Calculated properties

formula & system & lab value & theory & volume [Å³ per atom] \\
\hline
face-centered cubic Rh & at 5 GPa & Rh (Fm-3m) at ambient pressure: volume = 13.75 Å³/atom (diffraction) & DFT (PBEsol) & 13.3 \\